DFT results

With hybrid DFT (HSE06), we obtain for Si on Ge's site next to a vacancy of Ge in rutile GeO2 in P42/mnm (remark: the host may rearrange around Si_Ge–v_Ge(0); Si_Ge–v_Ge can rearrange into a lower defect; v_Ge(0) can rearrange into a lower defect; the host may rearrange around v_Ge(0); v_Ge can rearrange into a lower defect) a complex binding energy for (Si_Ge–V_Ge)[0] from Si_Ge[0] + V_Ge[0] (energy released on pairing) of -0.06 eV.
With r2SCAN+SOC, we obtain for the (100) Ir2Sn3 surface in C2/c (9.9 Å film) an electronic DOS in a window of about ±0.2 eV centered on the Fermi energy of 0.430 states/eV per atom.
Calculations on stannite CuInS4Zn2 with DFT (PBEsol) yield a calculated E_gap of 0.78 eV.
Calculations on Al4BaPd2Sr in Amm2 with DFT (r2SCAN) yield a C44 of 21.2 GPa, a C55 of 23.5 GPa and a C66 of 53.8 GPa.
With DFT (r2SCAN), we obtain for BaF11Hf2 in Ibam a magnetisation μ0M of 0.047 T and a spin polarization at the Fermi level of -100 %.
Calculations on BNbO4 in I4_1/amd with r2SCAN, at 300 K with vibrations yield a V(300 K) from r2SCAN with phonon contributions of 8.95 A^3/atom. Measurements on it find a volume of 8.81 Å³/atom (diffraction).
Calculations on Ru2SiZn in Cmcm with DFT (r2SCAN) yield a CIE L* of 80, an a* of 2, a color parameter b* of 4 and a chroma in the CIE L*a*b* colour space of 4.
With r2SCAN+U, we obtain for Cr2O6ScV in R3 an energy above hull (E_hull) of 32 meV atom⁻¹ and a ρ of 4.78 g/cc.